Computed values

r2SCAN gives LuBiF₆ in Pmc2₁ a calculated density of 8.05 g/cm³, an energy relative to competing phases of 12 meV/atom and an E_coh per atom of 4.98 eV atom⁻¹. HSE06+D3 predicts that CaThN₂ in I4₁/amd has an average volume per atom of 16.1 Å3/atom. PBEsol predicts that cubic GaAs has an arithmetic mean of the Voigt and Reuss shear moduli of 42.96 GPa, a Young's modulus (Voigt–Reuss–Hill average) of 107.0 GPa, an elastic stiffness coefficient c11 of 109.8 GPa, an elastic stiffness coefficient c12 of 49.96 GPa and an elastic stiffness coefficient c44 of 54.74 GPa. In the lab, it shows a shear modulus of 47 GPa (polycrystal, 298 K), a Young's modulus of 116 GPa, a C11 of 119 GPa (cubic, 298 K), a C12 of 53.72 GPa (single crystal, 300 K) and a C44 of 59.4 GPa (zinc blende). r2SCAN gives KLaO₂ in R-3m an E_f of -2.87 eV atom⁻¹.